DFT results

| crystal | space group | case | method | remark | result | measured |
|---|---|---|---|---|---|---|
| film of SrZn2As2 (10-11) [P-3m1] on SrP (10-10) [P-62m] | - | - | r2SCAN+rVV10 with HSE06 band edges | - | band offset VBM(SrZn2As2) − VBM(SrP) -0.0171 eV; band offset CBM(SrZn2As2) − CBM(SrP) -0.0655 eV | - |
| HfSiGe2O8 | P2/m | - | PET-OMat-S (machine-learned potential) | - | volume 10.0 Å^3/atom | - |
| rhombohedral Ni4Sc3Y | #166 | - | r2SCAN | metallic, and in good metals electrons carry most of the heat | ratio of bulk modulus to shear modulus 2.72; longitudinal elastic wave velocity (vl) 4.96 km/s; shear wave velocity 2.46 km/s; average elastic wave velocity vm 2.77 km/s; T_Debye 323 K; κ_min 0.85 W m-1 K-1 | - |
| orthorhombic Ba(SCN)Cl·H2O | #62 | - | r2SCAN+rVV10 | - | principal component of the electric field gradient at the sulfur site 21.4 ×10²¹ V/m²; (Vxx − Vyy)/Vzz at the S site 0.00; magnitude of the S quadrupole coupling constant 35.9 MHz; maximum sulfur nuclear quadrupole resonance (NQR) frequency 17.9 MHz; principal component of the electric field gradient at the chlorine site 1.00 ×10²¹ V/m²; (Vxx − Vyy)/Vzz at the Cl site 0.14 | - |
| monoclinic K6HF5 | #12 | - | r2SCAN | - | number of 3p electrons per potassium atom in filled states 6.0; occupied K 3p band center relative to the valence band maximum -12.29 eV; number of 1s electrons per hydrogen atom in filled states 1.6; occupied H 1s band center relative to the valence band maximum -0.05 eV; number of 2p electrons per fluorine atom in filled states 5.8; occupied F 2p band center relative to the valence band maximum -2.86 eV | - |
| monoclinic Hf2Gd2O7 | #12 | T/K = 300 | r2SCAN | - | lattice contribution to the thermal conductivity parallel to a 6.3 W m-1 K-1; lattice thermal conductivity along the b axis 5.1 W m-1 K-1; lattice thermal conductivity along the c axis 5.7 W m-1 K-1 | Hf2Gd2O7 (Fd-3m): thermal conductivity 1.8 W/(m K) (polycrystal, 295 K) |
| monoclinic C9H5N3 | #14 | O at the N position, Wyckoff position 4e at (0.27, 0.08, 0.11), chemical potentials fixed by the host's decomposition products | r2SCAN+rVV10 with HSE06 band edges | further charges may be stable | E_f(q = +1, EF = E_VBM) 0.42 eV; E_f(q = 0, EF = E_VBM) 1.66 eV; E_f(q = -1, EF = E_VBM) 5.52 eV | - |
| monoclinic NbSbSe4 | #13 | - | r2SCAN+rVV10 | - | net magnetic moment μ 0.00 μB per atom | - |
| orthorhombic MnHfB4 | #55 | - | r2SCAN | - | stiffness matrix element C44 195 GPa; stiffness matrix element C55 202 GPa; stiffness matrix element C66 250 GPa | - |
| AgAlSeS | Cc | N on S's site | r2SCAN with HSE06 band edges | further charges may be stable | trap level Et − Ev (0/1-) 0.70 eV; trap depth Ec − Et (0/1-) 1.98 eV | - |
| ZrGe (010) [Pnma] on SrSb2O6 (10-11) [P-31m] | - | - | r2SCAN+rVV10 | - | shortest interatomic distance across the interface 1.85 angstrom; interfacial dipole energy -0.72 eV | - |
| orthorhombic Zn2SrBa2 | #65 | - | r2SCAN | - | cohesive energy (E_coh) 1.88 eV/atom; calculated density 3.92 g/cm3 | - |
| orthorhombic Y2SrS4 | #63 | N at the S position, 8f site at (0, 0.27, 0.61) | HSE06 | further charges may be stable | trap level Et − Ev (3+/0) 0.49 eV; trap depth Ec − Et (3+/0) 1.75 eV; trap level Et − Ev (0/1-) 0.56 eV; trap depth Ec − Et (0/1-) 1.68 eV | - |
| tetragonal Bi2CoTi4 | #140 | - | r2SCAN | - | number of 6p electrons per bismuth atom in filled states 3.8; DOS-weighted average of E − EF over occupied Bi 6p states -3.00 eV | - |
| monoclinic AlWMo4 | #12 | +2% biaxial strain parallel to (001) | PBEsol | - | volume 15.6 Å^3/atom | - |
| rhombohedral Ag3Rb3P2 | #166 | - | r2SCAN+rVV10 | - | me* in the ab plane 0.28 m_0; electron effective mass me* along the c direction 1.1 m_0 | - |
| triclinic Ta3Bi7O18 | #1 | electrons as charge carriers | r2SCAN with spin–orbit coupling | - | thermoelectric power at 300 K and a carrier density of 1e+18 cm⁻³ -516 μV K⁻¹; thermoelectric power at 300 K and a carrier density of 1e+19 cm⁻³ -320 μV K⁻¹; thermoelectric power at 300 K and a carrier density of 1e+20 cm⁻³ -143 μV K⁻¹; thermoelectric power at 300 K and a carrier density of 1e+21 cm⁻³ -22 μV K⁻¹ | - |
| monoclinic PtCaTl2O6 | #14 | - | r2SCAN | - | energy above the hull (EAH) 40 meV/atom; cohesive energy (E_coh) 4.18 eV/atom; calculated density 9.45 g/cm3; formation energy E_f calculated with spin–orbit coupling (SOC) -1.268 eV/atom | - |
| orthorhombic ZnMgTeSe | #29 | - | r2SCAN | - | K0 49 GPa | - |
| monoclinic Na4Li5B3O9 | #15 | - | r2SCAN | - | energy separation ΔE to the next valence band 0.00 eV | - |
| rhombohedral Ga4CdP4S | #160 | - | r2SCAN | - | n (E ⊥ c) 2.938; index of refraction for c-polarized light 2.934 | - |
| monoclinic ThCs2I4Br2 | #12 | - | r2SCAN | - | volume 46.8 Å^3/atom | - |
| GeBiTe3 | R-3 | +3% uniaxial strain along [1-100] | rVV10 | - | softest optical mode frequency at q = 0 (negative if unstable) 28.45 cm^-1 | - |
| orthorhombic InCl | #63 | - | r2SCAN+rVV10 shifted to the HSE06 gap | - | static index of refraction (electronic only) 2.53; electronic part of the relative permittivity (εel) 6.40; RI at 589 nm 2.86; birefringence Δn at long wavelengths 0.281; birefringence (λ = 589 nm) 0.522; E_onset (direct absorption, α = 1/μm) 1.84 eV | - |